C8H30N4O24Sc2 in P-1, No. 2 was studied in HSE06, where its calculated direct band gap equals 5.25 eV and its calculated energy gap including spin-orbit interaction equals 5.22 eV. rhombohedral C60 polymer (C) was studied in HSE06, where its calculated direct band gap equals 1.44 eV and its calculated energy gap including spin-orbit interaction equals 1.32 eV. Experimentally, C (diamond, Fd-3m) has a smallest direct gap of 7.3 eV. Experimentally, C (phase not stated) has a band gap of 5.5 eV (indirect). ZrFe5O8 in R3m, No. 160 was studied in HSE06, where its calculated direct band gap equals 1.85 eV, its mass density equals 5.25 g/cm^3 and its energy above the lowest-energy combination of other phases equals 50 meV/atom. InO3H3 in R-3, No. 148 (using the r²SCAN-relaxed structure) was studied in r2SCANh, where its calculated direct band gap equals 4.54 eV. Measurements on InO3H3 (Im-3) find a band gap of 5.17 eV. Bi3GaS6 in Cmc21 was studied in HSE06, where its calculated direct band gap equals 2.17 eV. Within r2SCAN+rVV10, MoO2Br2 in Pmm2, No. 25 is found to have a calculated direct band gap of 1.13 eV. SbO2H5Cl6 in C2/c, No. 15 was studied in HSE06, where its calculated direct band gap equals 3.18 eV, its calculated energy gap including spin-orbit interaction equals 3.18 eV and its calculated lowest direct bandgap including spin-orbit interaction equals 3.18 eV. Within GW (G0W0 from r2SCAN), spinel In2ZnO4 is found to have a calculated direct band gap of 3.31 eV, a quasi-particle pole strength at the valence band top of 0.76, a Z factor at the conduction band edge of 0.83, a calculated energy gap including spin-orbit interaction of 3.27 eV and a calculated lowest direct bandgap including spin-orbit interaction of 3.31 eV. Within HSE06, RbGeBr2Cl in P4/mmm, No. 123 is found to have a calculated direct band gap of 0.74 eV, a calculated energy gap including spin-orbit interaction of 0.63 eV and a calculated lowest direct bandgap including spin-orbit interaction of 0.63 eV. NiNa2KO2 in I4/mmm, No. 139 was studied in r²SCAN, where its calculated direct band gap equals 0.90 eV. Within HSE06, FeDy2N3 in Immm, No. 71 (remark: 4f levels left out) is found to have a calculated direct band gap of 1.39 eV. Within HSE06, SnRuTe in P21/c is found to have a calculated direct band gap of 0.73 eV, a calculated energy gap including spin-orbit interaction of 0.64 eV and a calculated lowest direct bandgap including spin-orbit interaction of 0.75 eV. Within r²SCAN, InMgRbF6 in Imma, No. 74 is found to have a calculated direct band gap of 5.64 eV. TaSrTlS4 in P2_1/m, No. 11 was studied in r2SCAN+rVV10, where its calculated direct band gap equals 2.75 eV and its calculated energy gap including spin-orbit interaction equals 2.72 eV. Within HSE06, Bi2Sr2S5 in P-3m1, No. 164 is found to have a calculated direct band gap of 1.78 eV. Within HSE06, CoRb2Cl5 in P2/m, No. 10 is found to have a calculated direct band gap of 1.67 eV. Within HSE06, GeAs4S8 in F-43m, No. 216 is found to have a calculated direct band gap of 2.07 eV and a calculated energy gap including spin-orbit interaction of 1.45 eV. Within HSE06, ZnO in P63/mmc is found to have a calculated direct band gap of 2.48 eV. In experiments on ZnO (P63mc), the band gap is 3.35 eV (300 K). Within HSE06, NbON in Pca21 is found to have a calculated direct band gap of 2.35 eV. Experiment gives NbON (P21/c) an optical gap of 2.1 eV (at an unstated temperature, on a film). C18H17BrN2O2 in P2_1, No. 4 was studied in HSE06, where its calculated direct band gap equals 4.25 eV and its calculated energy gap including spin-orbit interaction equals 4.07 eV. Within HSE06, K2C2O4·H2O in C2/c, No. 15 is found to have a calculated direct band gap of 5.37 eV and a calculated energy gap including spin-orbit interaction of 5.33 eV. Cs3Ba4C3O9F5 in P6_3mc, No. 186 was studied in HSE06, where its calculated direct band gap equals 6.74 eV and its calculated energy gap including spin-orbit interaction equals 6.74 eV. Na2NdHoO4 in I-4m2 was studied in HSE06 (remark: 4f levels left out), where its calculated direct band gap equals 5.37 eV. Cu2RbI3 in Pnma, No. 62 was studied in HSE06, where its calculated direct band gap equals 3.62 eV, its calculated energy gap including spin-orbit interaction equals 3.40 eV and its calculated lowest direct bandgap including spin-orbit interaction equals 3.40 eV. Within B3LYP, CsB3O5 in P2_12_12_1, No. 19 (using the r²SCAN-relaxed structure) is found to have a calculated direct band gap of 7.53 eV. As measured, it has an optical gap of 7.42 eV (absorption edge). Within HSE06, Ba6SeS5 in C2/m, No. 12 is found to have a calculated direct band gap of 3.18 eV and a calculated energy gap including spin-orbit interaction of 2.98 eV. Within HSE06, PoO2 in Fm-3m, No. 225 is found to have a calculated direct band gap of 4.19 eV, a calculated energy gap including spin-orbit interaction of 1.88 eV and a calculated lowest direct bandgap including spin-orbit interaction of 3.67 eV. C12H12NaO12Y in C2221 was studied in HSE06, where its calculated direct band gap equals 3.77 eV and its calculated energy gap including spin-orbit interaction equals 3.77 eV. Within HSE06, VLaSr2O3N2 in P2_1/c, No. 14 is found to have a calculated direct band gap of 3.37 eV. Within HSE06, FeSO4 in Pnma is found to have a calculated direct band gap of 4.06 eV. Within HSE06, MoGaSrO5 in C2/c, No. 15 is found to have a calculated direct band gap of 1.62 eV. Na7O2(PO4) in Ibam was studied in HSE06, where its calculated direct band gap equals 3.08 eV and its calculated energy gap including spin-orbit interaction equals 2.97 eV.